Calculated properties

At the PBEsol+DMFT at 600 K level, KNaCoN (Pmmm) (double counting: following, kelvin: 600) shows a minimum of the magnetic-ion character at the VBM and at the CBM (DMFT, 0 if gapless or if the gap is set by a wide band) of 0.0 %.
At the DFT-r2SCAN level, Heusler Fe2TiSn (Fm-3m) shows a density of 8.01 g/cm³, an E_coh per atom of 4.43 eV per atom and a DOS(E_F) of 0.552 per eV per atom.
According to r2SCAN+U, Ni3MnO4 (C2/m) has a formation enthalpy of -1.4 eV per atom.
At the DFT (LDA) level, sodium auride (Fd-3m) shows a calculated energy gap of 0.0 eV.
According to DFT-PBEsol, ordered Sc0.5Al0.5N (P-4m2) has a lattice parameter a of 3.252 angstrom, a c lattice constant of 4.644 angstrom, a density of 3.378 g/cm³ and a mean distance to the closest neighbouring atom of 1.967 angstrom.
According to PBE, from the optical spectrum, Li2CaSn2 (I4/mmm) (wavelength: 633, thickness: 10) has an intraband plasma energy ħω_p of 4.33 eV.
At the r2SCAN+U level, FeGeF6 (P-1) shows a formation enthalpy of -2.6 eV per atom.
According to DFT-PBEsol, Ti2NbCN2 (I4/mmm) (on the lattice of Ti2VCN2) has an electron-phonon resistivity at 300 K of 11 uOhm cm.
According to DFT-PBEsol, HfO2 (P42/nmc) (-3% biaxial strain in the (001) plane) has an atomic volume of 10 Å³ per atom. In the lab, unstrained HfO2 (P21/c) shows a volume of 11.53 Å³/atom (diffraction).
At the r2SCAN+rVV10 with independent particles and HSE06's gap, at 589 nm level, LiGe2N3 (Cmc21) shows a double refraction at 589 nm (if that is longer than the direct-gap wavelength) of 0.008 and a n at 589 nm (for ħω < direct E_g) of 2.21.
At the r2SCAN+U level, Li2FeO3 (C2/c) shows a maximum local magnetic moment of 3.25 μ_B, a volume magnetization μ_0M of 0.00 T and an energy of the lowest non-ferromagnetic order relative to the ferromagnetic state of -60.7 meV per magnetic atom.
At the optB88-vdW level, the SrAlGeH (11-20) surface (P3m1) (8.5 Å thin film) (remark: doubtful: it includes the strain energy of another functional's geometry) shows a γ_surf of 1.0 J/m^2.
At the a learned potential, quasi-harmonic to first order, on a structure that the potential relaxed and DFT didn't level, Ir5Zn2GaB2 (P4/mbm) shows an α_L (directional avg., 300 K, ML potential) of 9.3 10⁻⁶/K, an average coefficient of linear thermal expansion between 300 and 1000 K from a machine-learned interatomic potential of 9.9 10⁻⁶/K, an average Grüneisen parameter at room temperature from a machine-learning potential of 2.38, a thermal pressure coefficient at room temperature from a machine-learning potential of 6.94 MPa/K, a linear thermal expansion coefficient along the a axis at room temperature from a machine-learning potential of 10.4 10⁻⁶/K and a coefficient of thermal expansion in the b direction at room temperature calculated with a machine learning interatomic potential of 10.4 10⁻⁶/K.
According to AM05, hcp yttrium ((0001) biaxial strain, ε = +0.5%) has a lowest ω_opt(Γ) (< 0 if imaginary) of 91.71 cm⁻¹.
According to DFT-PBE, tantalum trialuminide (P4/mmm) has a calculated energy gap of 0.0 eV. Experimentally, TaAl3 (I4/mmm) has a band gap of 0 eV (metallic, no gap).
According to vdW-DF2, Sn2(BF4)Cl3 (P31m) has a magnetization M of 0.0 μB per atom.
At the r2SCAN+rVV10 level, Cs6Ti2S9 (Pm) shows a density of 3.59 g/cm³ and an E_coh per atom of 3.90 eV per atom.
At the DFT-r2SCAN level, CuVO2 (P63/mmc) shows a density of 5.52 g/cm³, a decomposition energy (negative if stable) of 120 meV per atom and an E_coh per atom of 5.42 eV per atom.
At the r2SCAN+rVV10, from the optical spectrum level, Li6HgBi (R-3m) shows an intraband plasma energy ħω_p of 4.89 eV.
According to DFT-PBE, Na2PtAs2 (Cmcm) has a calculated energy gap of 0.0 eV.
According to DFT-PBEsol, NbW3 (Fm-3m) has a density of 16.66 g/cm³, a mean distance to the closest neighbouring atom of 2.753 angstrom, a lattice parameter a of 6.357 angstrom, an average bond length from Nb to its 8 closest atoms of 2.753 angstrom and an average bond length from W to its 8 closest atoms of 2.753 angstrom.
At the DFT-r2SCAN level, silver bismuth disulfide (R-3m) shows a bulk modulus K of 68 GPa.
According to DFT (LDA), a 2D sheet of MoSeTe (P-3m1) (1-layer) has a cleaving energy of 0.2 J/m^2.
According to PBE+D3(BJ), a 2D sheet of ordered PtS0.5Se1.5 (P2/m) (1-layer) has a cleaving energy of 0.6 J/m^2.
At the r2SCAN+rVV10 level, Li2(OH)I (Pnma) shows a formation enthalpy of -1.6 eV per atom.
According to DFT-r2SCAN, CaAuIn (Pnma) has an atomic volume of 24 Å³ per atom. In the lab, it shows a volume of 23.72 Å³/atom (diffraction).
At the HSE06+D3 level, Li2Ca2Se3 (R-3m) shows a calculated minimum direct band gap of 4.38 eV, a density of 3.70 g/cm³ and a decomposition energy (negative if stable) of 2 meV per atom.
At the r2SCAN+rVV10 level, Hg3IBr5 (Cc) shows an atomic volume of 33 Å³ per atom.
According to DFT (LDA), the NiPdGe2 (1 0 0) surface (Pmn21) (8.8 Å thin film) has an E_vac − E_F of 4.8 eV.
According to PET-OMat-S (machine-learned potential), zinc-blende ZnSe (uniaxial strain ∥ [001]: -1.6%) has a strain energy per atom of 0.862 meV per atom and a longitudinal stress in uniaxial tension (+) or compression (−) of -0.723 GPa.
According to DFT-r2SCAN, LaB3C3 clathrate has a formation enthalpy of -0.1 eV per atom.
At the DFT-PBE level, LaRu2Si2 (I4/mmm) (on the lattice of LaNi2Si2) shows a mean density of states in a window of roughly ±0.2 eV centred on E_F of 0.511 states/eV per atom.